As measured, Mn2V2O7 (C2/m) has a volume of 12.85 Å³/atom (diffraction). r2SCAN+rVV10 predicts that β-Mn2V2O7 (C2/m) has a volume of 12.2 Å³ per atom. DFT-r2SCAN predicts that Ca2MgCo2 (No. 71) (remark: doubtful: it relaxed to a cell whose proportions differ from the given one's by over 8%) has a volume of 21.8 Å³ per atom. DFT-r2SCAN predicts that SrCaSi2 (No. 26) has a volume of 25.7 Å³ per atom. PET-OMat-S (machine-learned potential) gives Ni2CuGa (No. 123) a volume of 11.7 Å³ per atom. r2SCAN+rVV10 predicts that C11H14Cl2N2Sn (P-1) has a volume of 10.8 Å³ per atom. DFT-r2SCAN gives Sr4ON2 (No. 227) a volume of 22.4 Å³ per atom. r2SCAN+rVV10 predicts that MgSb2H4F16 (No. 2) has a volume of 11.4 Å³ per atom. Measurements on SrRh2B2 (Fddd) find a volume of 15.02 Å³/atom (diffraction). DFT-r2SCAN gives SrRh2B2 (No. 139) a volume of 16.0 Å³ per atom. DFT-HSE06 gives AuZnGa2 (No. 63) a volume of 17.7 Å³ per atom. DFT-r2SCAN gives BaMgZn (No. 189) a volume of 31.0 Å³ per atom. DFT-r2SCAN gives Y8P3NS3 (No. 166) a volume of 22.4 Å³ per atom. DFT-r2SCAN gives PtGaGe (No. 216) a volume of 17.7 Å³ per atom.